Calculated properties

formula  symmetry  case  method  remark  result  experimental value
CaCo4P4Y  No. 123  -  r2SCAN  -  calcium 3d density of states at the Fermi energy per eV per calcium atom 0.19; yttrium 4d density of states at the Fermi energy per eV per yttrium atom 0.38; cobalt 3d density of states at the Fermi energy per eV per cobalt atom 0.51; phosphorus 3p density of states at the Fermi energy per eV per phosphorus atom 0.17  -
SnGe  Cm  neutral Ge-on-Sn antisite (next to 3 Ge and 1 Sn), 36-atom cell, Ge-rich  PET-MAD-S 1.6 (machine-learned potential)  -  formation enthalpy 0.22 eV  -
α-AuTi  -  -  AM05  doubtful: it includes the strain energy of another functional's geometry  ΔE_f -0.46 eV per atom  -
Au6GeSn12  No. 148  -  r2SCAN  -  η of the EFG at Ge 0.00  -
B1 PbTe  -  -  HSE06 + spin-orbit coupling  -  intrinsic charge-carrier density (n_i, 300 K) 4.2e+16 per cm³; intrinsic charge-carrier density (n_i, 600 K) 1.4e+18 per cm³; intrinsic charge-carrier density (n_i, 900 K) 7.5e+18 per cm³  -
Te3Y4Zn  No. 65  -  PBEsol + spin-orbit coupling  -  high-energy cut-off of the phonon spectrum 24 meV  -
CdMnSe2  No. 187  periodic 2/2 multilayer  MACE-MPA-0 (machine-learned potential)  not the ground state  bulk modulus K 61 GPa  -
O5SeY2  No. 39  -  rVV10  -  m_e* 1.85 mₑ  -
Ag2GaLa  No. 38  -  r2SCAN  -  (ρλ)_max (worst transport axis) 27.4 ×10⁻¹⁶ Ω m²  -
C12H14N4O8P2  No. 2  -  r2SCAN+rVV10  -  Bader partial charge averaged over C sites 0.36 e; Bader partial charge averaged over H sites 0.36 e; Bader partial charge averaged over P sites 3.88 e; Bader partial charge averaged over O sites -1.51 e; Bader partial charge averaged over N sites -1.30 e  -
O5PdSe2  No. 15  temp. 600 K  r2SCAN+rVV10  -  single-grain lattice thermal conductivity κ_l (a axis, 100 nm grain) 1.2 W/(m K); single-grain lattice thermal conductivity κ_l (b axis, 100 nm grain) 1.6 W/(m K); lattice contribution to the thermal conductivity along c within one grain of size 100 nm 2.3 W/(m K)  -
VCuZnAl  P4mm  -  r2SCAN  -  absorption cross section per particle volume (C_abs/V) for a small sphere immersed in water, 400 to 700 nm 12 μm²/μm³; absorption cross section per particle volume (C_abs/V) for a small sphere immersed in water, 700 to 1350 nm 3.3 μm²/μm³  -
BaCuErS3  No. 63  valence-band holes  r2SCAN + spin-orbit coupling  -  600 K Seebeck coefficient when doped to 1e+18 carriers per cubic centimeter 642 μV/K; 600 K Seebeck coefficient when doped to 1e+19 carriers per cubic centimeter 444 μV/K; 600 K Seebeck coefficient when doped to 1e+20 carriers per cubic centimeter 259 μV/K; 600 K Seebeck coefficient when doped to 1e+21 carriers per cubic centimeter 115 μV/K  -
GaS5ScSr2  No. 36  n-type conduction  HSE06 + spin-orbit coupling  -  max. power factor/τ (Seebeck magnitude ≥ 100 μV/K, T = 300 K) 5.5 ×10¹⁰ W/(m K² s)  -
Br4I2K2Te  No. 12  biaxially strained by -3% in the (010) plane, cell otherwise fixed  PBEsol  -  m_e* 0.44 mₑ  -
ordered Ga0.5Al0.5As0.5Sb0.5  No. 115  neutral Sb_Al center (next to 4 As), 32-atom simulation cell  r2SCAN  -  average outward displacement of the defect's nearest neighbors 0.241 Å; largest host-atom relaxation distance 0.241 Å  -
Ba3LaS4  No. 13  -  PET-MAD-S 1.6 (machine-learned potential)  -  ΔE_f -2.44 eV per atom  -
ordered Ba0.5Sr0.5F2  No. 141  -  r2SCAN  -  Fröhlich α (electrons) 3.92; stabilisation energy of the electron polaron 186 meV; polaron mass for electrons 1.3 mₑ; effective LO phonon energy ħω_LO 45 meV  -
Au2Mg3Pt  No. 123  -  r2SCAN  -  plasma energy ħω_p 7.7 eV; r.m.s. band velocity at the Fermi level 1.16 ×10⁶ m/s; Fermi-level density of states g(E_F) summed over spin 0.28 per eV per atom; electron-phonon interaction constant λ_el-ph 0.33; electron-phonon coupling parameter for transport 0.37; phonon energy ħω where cumulative λ_tr(ω) reaches λ_tr/2 7.3 meV  -
FrEuPS4  P21/m  -  r2SCAN+rVV10  -  site-resolved magnetic moment (Eu) 6.84 μB  -
Al4CoEr2Ge2  No. 139  -  RPA on RPBE's orbitals, for r2SCAN's lowest face  -  γ_RPA 1.20 J/m2  -
Au7MnPd4  No. 2  -  r2SCAN  -  C44 35.4 GPa; C55 32.5 GPa; C66 42.2 GPa; C14 0.8 GPa; C15 14.8 GPa; C16 1.3 GPa  -
SrZrN2  I-42d  at 4.5 GPa  LDA  -  computed smallest valence-to-conduction band gap at the same k-point 2.503 eV  -
GeIrSe  P21  -  r2SCAN+rVV10  -  ΔE_f -0.47 eV per atom  -
CuIr7  No. 225  -  r2SCAN  -  bandgap calculated with spin–orbit coupling (SOC) 0.00 eV  -
CoFeP2Sr  No. 119  -  PBEsol  -  ΔE_f -0.94 eV per atom  -
CuLi2O8W2  No. 2  -  r2SCAN+U  -  energy above the convex hull 0.0 meV per atom; D_calc 6.85 g cm⁻³  -
Ni2Sc3Zn  No. 123  biaxially strained by +2.4% in the (100) plane, cell otherwise fixed  r2SCAN  -  lowest zone-centre optic mode frequency (negative when imaginary) 87.30 cm⁻¹  -
Fe11Co5  Pm-3m  -  r2SCAN  -  bulk modulus K 200 GPa  -
BaNiO2  Cmcm  -  r2SCAN+U  -  energy above the convex hull 22 meV per atom; D_calc 6.03 g cm⁻³  -
ordered SnSe0.5S0.5  No. 31  -  r2SCAN+rVV10  -  ω_max 295 cm⁻¹; highest LO phonon frequency at Γ 295 cm⁻¹; average phonon frequency 128 cm⁻¹; Debye characteristic temperature from the first moment of the phonon spectrum 245 K; largest gap in the phonon spectrum 11 cm⁻¹; vibrational zero-point energy 23.8 meV per atom  -
BiSb3Te6  No. 166  -  HSE06  -  computed smallest direct gap 0.57 eV; bandgap calculated with spin–orbit coupling (SOC) 0.06 eV  BiSb3Te6 (alloy, R-3m): band gap = 0.17 eV (FTIR absorption edge)